Calculated properties

With EAM (force field), we obtain for TiW2 (space group I4/mmm, no. 139) an average volume per atom of 16.4 Å3/atom.

Calculations on Y2Se2S (space group Immm) with r2SCAN+rVV10, with polar phonons by Feynman's polaron yield a phonon-renormalised electron mass (Fröhlich polaron) of 0.552 m₀ and a large-polaron mass m_pol (holes) of 0.572 m₀.

Calculations on CaNi2Si (space group Pmma, no. 51) with PBEsol yield an average volume per atom of 16.9 Å3/atom. In experiments on CaNi2Si (P63/mmc), the volume is 17.16 Å³/atom (diffraction).

Calculations on MgZnSe2 (space group R-3m) (-1.2% uniaxial strain along [0001]) with PBE yield an average volume per atom of 20.0 Å3/atom.

With AM05, we obtain for the (010) surface of CoCuSi2 (space group Pmc21) (11.3 Å film) a N(E) within ~0.2 eV of EF of 0.498 states/eV per atom.

Calculations on Ca4U2O9 (space group P-3c1, no. 165) with r2SCAN yield a crystal density of 5.79 g/cm3, a decomposition energy (negative if stable) of 35 meV per atom and a crystal binding energy relative to isolated atoms of 6.43 eV/atom.

Calculations on PCl4 (space group P2_1, no. 4) with r2SCAN+rVV10 yield a crystal density of 2.14 g/cm3, a decomposition energy (negative if stable) of 27 meV per atom and a crystal binding energy relative to isolated atoms of 2.58 eV/atom.

With a learned potential, harmonic, on a structure that the potential relaxed and DFT didn't, we obtain for LaIn3 (space group Pm-3m, no. 221) (element: La) a MLIP-predicted lowest ω_opt(Γ) (< 0 if imaginary) of 75 cm⁻¹, a highest Γ-point phonon frequency without LO-TO splitting (machine-learning potential) of 152 cm⁻¹, a lowest phonon frequency at cell-doubling wavevectors from a machine-learning potential (negative if imaginary) of 24 cm⁻¹, a most negative phonon frequency (MLIP, 0 if no imaginary modes) of 0 cm⁻¹, a highest phonon wavenumber calculated with a machine-learning force field of 159 cm⁻¹ and a mean phonon frequency ⟨ω⟩ (MLIP) of 96 cm⁻¹.